At the r2SCAN level, strontium gallium telluride (SrGa$_{2}$Te$_{4}$) in Cccm, no. 66 shows a net moment of 0.0 μB/atom.

At the HSEsol level, the Gd-Pb compound Gd$_{3}$Pb$_{7}$ in Cmmm, no. 65 shows a net moment of 2.1 μB/atom.

At the r2SCAN level, the Co-Cu compound CoCu$_{5}$ in P2/m, no. 10 shows a net moment of 0.3 μB/atom.

At the r2SCAN+rVV10 level, Ag2Al2Te3S in C2 shows a net moment of 0.0 μB/atom.

According to PBEsol, the Sr-Co-Ru compound Sr$_{8}$Co$_{3}$Ru in Pm$\bar{3}$m, no. 221 (constrained to the Sr$_{8}$RuIr$_{3}$ lattice) (remark: doubtful) has a net moment of 0.1 μB/atom.

At the r2SCAN level, ZnFe2S4 in Ama2 shows a net moment of 0.0 μB/atom.

At the r2SCAN level, rubidium nickel plutonium sulfide (RbNiPu$_{2}$S$_{4}$) in Cmcm, no. 63 shows a net moment of 1.1 μB/atom.

According to r2SCAN, Ba2CaRuSe6 in I4/m (+2.4% biaxial strain in the (001) plane) has a net moment of 0.1 μB/atom.

According to r2SCAN+U, NiIrF6 in R-3 has a net moment of 0.4 μB/atom.

At the r2SCAN+rVV10 level, Cs2AgF4 in Cmce shows a net moment of 0.1 μB/atom. Experiment gives it a saturation moment per atom of 0.1143 μB (K2NiF4-type layered perovskite, powder, 5 K, field-magnetization scan).

At the PBEsol level, theta-MnN (ε_[110] = -1.5%, uniaxial) shows a net moment of 0.0 μB/atom.

At the r2SCAN level, the Ti-Rh-Co-Ga compound TiRhCoGa in F$\bar{4}$3m, no. 216 (remark: not the ground state) shows a net moment of 0.3 μB/atom.

At the r2SCAN+rVV10 level, C$_{8}$H$_{8}$Br$_{2}$N$_{4}$O$_{2}$Re in C2/c, no. 15 shows a net moment of 0.0 μB/atom.

According to r2SCAN, lutetium zirconium oxide (Lu$_{2}$Zr$_{2}$O$_{7}$) in C2/m, no. 12 has a net moment of 0.0 μB/atom.

According to r2SCAN, the Cr-Ir-Pt compound CrIrPt$_{2}$ in P4/mmm, no. 123 has a net moment of 0.6 μB/atom.

At the r2SCAN level, Mn3Si in Pm-3m shows a net moment of 0.4 μB/atom.

At the r2SCAN level, Ba2CuWO6 in I4/mmm shows a net moment of 0.0 μB/atom.

At the r2SCAN level, SrY2Ag in P4mm shows a net moment of 0.4 μB/atom.

At the r2SCAN+U level, α-Mg$_{2}$V$_{2}$O$_{7}$ shows a net moment of 0.0 μB/atom.

According to r2SCAN, Rh$_{2}$AsO$_{6}$ in P4$_{2}$/mnm, no. 136 has a net moment of 0.1 μB/atom.

At the r2SCAN+rVV10 level, orthorhombic LiGaSe$_{2}$ shows a net moment of 0.0 μB/atom.

According to r2SCAN, scandium iridium silicide (ScIrSi$_{2}$) in Pnma, no. 62 has a net moment of 0.0 μB/atom.

At the r2SCAN level, CsTa9W4GaBi4 in Pmma shows a net moment of 0.0 μB/atom.

At the r2SCAN level, the Sc-Mg-Ga compound Sc$_{5}$Mg$_{4}$Ga in P4/mmm, no. 123 shows a net moment of 0.0 μB/atom.

At the r2SCANh level, lead titanium oxide (Pb$_{2}$TiO$_{4}$) in Pnma, no. 62 shows a net moment of 0.0 μB/atom.

At the r2SCAN level, lithium protactinium vanadium oxide (LiPaVO$_{5}$) in C2/c, no. 15 shows a net moment of 0.1 μB/atom.

At the r2SCAN level, the Mg-Nb-Pd compound MgNbPd$_{6}$ in Fm$\bar{3}$m, no. 225 shows a net moment of 0.0 μB/atom.

At the r2SCAN level, alpha-Sr$_{2}$VO$_{4}$ (biaxially strained by -1.5% in the (001) plane) shows a net moment of 0.1 μB/atom.

At the r2SCAN level, manganese scandium aluminum sulfide (MnScAlS$_{4}$) in Imma, no. 74 shows a net moment of 0.0 μB/atom.

At the r2SCAN+rVV10 level, In3S in R-3m shows a net moment of 0.0 μB/atom.

At the r2SCAN+rVV10 level, Sc$_{3}$AsTe$_{3}$ in P2$_{1}$/m, no. 11 shows a net moment of 0.0 μB/atom.

At the r2SCAN level, cerium nickel phosphide (Ce$_{6}$Ni$_{6}$P$_{17}$) in I$\bar{4}$3m, no. 217 shows a net moment of 0.1 μB/atom.